The element uranium (U) has an electron affinity of 0.31 eV.